Calculations on Zr7Zn [Fm-3m] with DFT (r2SCAN) yield a wavelength at the reflectance minimum of 540 nm and a dip reflectance of 51 %.
Calculations on BaAgP [P63/mmc] with hybrid DFT (HSE06) yield an electronic contribution to the dielectric constant of 9.74, a refr. index of 3.12, a birefringence Δn of 0.556, a below-gap reflectance of 0.265 and an α_e of 13.7 Å³ per formula unit.
Calculations on a neutral vacant Zr site (Va_{Zr}) in ZrIrSn [P-62c] (zirconium-rich environment) with DFT (r2SCAN) yield a defect formation energy without geometry optimisation of 4.31 eV and a change in net magnetic moment of 0.0 μ_B.
Calculations on Sc2PtAg [Fm-3m] with DFT (r2SCAN) yield a reflectivity at 450 nm of 23 %, a reflectivity at 550 nm of 35 %, a reflectivity at 633 nm of 44 % and a reflectivity at 650 nm of 47 %.
With MS1, we obtain for Ag3AlGa2O6 [C2/m] (ε_[001] = +1%, uniaxial) a V/N of 12 Å^3/atom.
Calculations on (NH4)2Cd(NH3)2(C2O4)Cl2 [P-1] with derived from HSE06, and from the study of self-trapping (r²SCAN+rVV10, with the carrier's self-interaction removed) yield a calculated band gap E_g less the depth of the STH state of 1.57 eV.
With r²SCAN shifted to the HSE06 gap, we obtain for Zn2Te3O8 [C2/c] a long-wavelength limit of the optical refractive index n_∞ of 2.01, an electronic contribution to the dielectric constant of 4.05, an index of refraction at 589 nm of 2.07, a long-wavelength Δn of 0.138, a Δn(589 nm) of 0.155 and an Abbe's number of 27.
With r²SCAN+rVV10, we obtain for indium metal [P-6m2] (remark: with most of the surface rearranged) an area-averaged γ of the equilibrium crystal shape (ECS) of 0.52 J/m^2, a flatness of the crystal's equilibrium form of 1.02, a crystal elongation from the Wulff construction of 1, an ECS sphericity of 0.98 and an E_f of a 5 nm nanoparticle of 0.123 eV/atom. As measured, In (I4/mmm) has a mean surface energy of 0.63 J/m² (generally measured just below the melting point).
With DFT (r2SCAN), we obtain for HoGa3 [R-3m] a V/N of 19 Å^3/atom. In experiments on HoGa3 (Pm-3m), the volume is 18.99 Å³/atom (diffraction).
Calculations on Ti6Mo2Zn (40-3) [C2/m] (outermost layer Ti6Mo2Zn, subsurface Ti6Mo2Zn) with DFT (r2SCAN) yield a vacuum work function of 4.3 eV.
With DFT (r2SCAN), we obtain for Sr2RhNbO6 [Fm-3m] an elastic modulus c11 of 366 GPa, an elastic modulus c12 of 96.4 GPa and an elastic modulus c44 of 72.5 GPa.
With r²SCAN+rVV10 shifted to the HSE06 gap, we obtain for C12H12Cl2CuN8O8 [C2/m] a long-wavelength limit of the optical refractive index n_∞ of 1.73, an electronic contribution to the dielectric constant of 2.98, an index of refraction at 589 nm of 1.76, a long-wavelength Δn of 0.331, a Δn(589 nm) of 0.365 and an Abbe's number of 34.
Calculations on Sn(100) deposited on MgSiN2(100) with r²SCAN+rVV10 with HSE06 band edges yield a barrier height Φ_Bn of 3.05 eV.
Calculations on Sr5V3O13 [P63/m] with DFT (r2SCAN) yield a square root of the c-axis mean-square displacement (MSD) of Sr at 298 K of 0.085 Å, an rms thermal displacement of Sr atoms normal to the c axis at 298 K of 0.102 Å, a square root of the c-axis mean-square displacement (MSD) of V at 298 K of 0.079 Å, an rms thermal displacement of V atoms normal to the c axis at 298 K of 0.080 Å, a square root of the c-axis mean-square displacement (MSD) of O at 298 K of 0.129 Å and an rms thermal displacement of O atoms normal to the c axis at 298 K of 0.126 Å.
Calculations on NaY(NH2)4 [Cc] with DFT (r2SCAN) yield a ⟨q_Bader⟩(Na) of 0.87 e, a ⟨q_Bader⟩(Y) of 2.22 e, a ⟨q_Bader⟩(N) of -1.42 e and a ⟨q_Bader⟩(H) of 0.32 e.
With r²SCAN+rVV10, we obtain for As substituting for Mo in alpha-MoO3 [Pnma] (25% As) a cell length a of 13.50 Å, a b of 3.660 Å, a lattice parameter c of 3.917 Å, an avg. dopant–NN distance (4 neighbors) of 1.800 Å and a relative change in volume per atom of -2.247 %.
Calculations on MgHfPt2 [Fm-3m] with DFT (r2SCAN) yield a wavelength at the reflectance minimum of 470 nm and a dip reflectance of 27 %.
Calculations on orthorhombic europic fluoride with optB88-vdW yield a Eu spin moment of 5.94 μ_B.
With r²SCAN+rVV10, we obtain for Na3Tl3ZnBr8 [R-3m] a mean energy of the filled bromine 4p states measured from the valence band edge of -1.86 eV.
Calculations on La2RhAuZn [P21/m] with DFT (r2SCAN) yield a formation energy from the elements of -0.7 eV/atom.
With mTASK, we obtain for Sr2Se3S3 [P1] a direction-averaged hole mass m_h (harmonic mean) of 0.847 m₀.
With r²SCAN+rVV10, we obtain for KYSiSe4 [P21] a calculated E_gap of 2.6 eV.
With HSE06+D3, we obtain for Bi15Po2O16Cl15 [P4mm] a total magnetic moment per atom of 0.0 μB per atom.
Calculations on VCu3Zn2 [P4/mmm] with DFT (r2SCAN) yield an absolute value of eQV_zz/h at the zinc nucleus of 2.74 MHz and a highest ν_NQR(Zn) of 0.822 MHz.
With DFT (r2SCAN), we obtain for Y6MnSn2 [P-62m] a logarithmic volume derivative of the magnetic moment of 0.29 and an incompressibility K of 55.4 GPa.
Calculations on a Ga–vacancy defect pair (Ga_{Zn}–Va_{Zn}) in indium gallium zinc oxide [P2/m] (chemically ordered alloy) with DFT (r2SCAN) (remark: the host may rearrange around Ga_Zn–v_Zn(+2); a lower state of Ga_Zn–v_Zn(+2) may be missing; the host may rearrange around v_Zn(+1); a lower state of v_Zn(+1) may be missing) yield an E_bind (positive = bound) for Ga_{Zn}⁺¹ + Va_{Zn}⁺¹ → (Ga_{Zn}-Va_{Zn})⁺² of 0.10 eV.
Calculations on 119Sn Mössbauer spectroscopy of La2Rh3CuSn4 [P-4m2] with DFT (r2SCAN) yield a mean isomer shift δ with respect to CaSnO3 or SnO2 of 1.68 mm/s.
Calculations on FeNi12As3 [P4/mmm] with DFT (r2SCAN) yield a resistivity–mean free path product along the worst axis of 17.1 ×10⁻¹⁶ Ω m² and a current spin polarisation P of 76 %.
Calculations on Li4NiSeO6 [C2] with r²SCAN+U shifted to the HSE06 gap yield a refractive index along c* at a wavelength of 589 nm of 1.85, a refractive index at 589 nm for light polarized along a of 1.89 and a refractive index n_b at 589 nm of 1.90.
With DFT (r2SCAN), we obtain for HfTiMoRh [F-43m] a N(E_F) of 0.77 per eV per atom.
Calculations on stannite Cu2HgGeS4 with DFT (r2SCAN) yield a square root of the c-axis mean-square displacement (MSD) of Cu at 298 K of 0.133 Å, an rms thermal displacement of Cu atoms normal to the c axis at 298 K of 0.128 Å, a square root of the c-axis mean-square displacement (MSD) of Hg at 298 K of 0.150 Å, an rms thermal displacement of Hg atoms normal to the c axis at 298 K of 0.137 Å, a square root of the c-axis mean-square displacement (MSD) of Ge at 298 K of 0.088 Å and an rms thermal displacement of Ge atoms normal to the c axis at 298 K of 0.089 Å.
Calculations on tetragonal AgInS2(110) covered by hexagonal Hf5Ge3(10-10) with r²SCAN+rVV10 (remark: this method failed a lab check: work of separation) yield an interface separation energy of 2.73 J/m^2.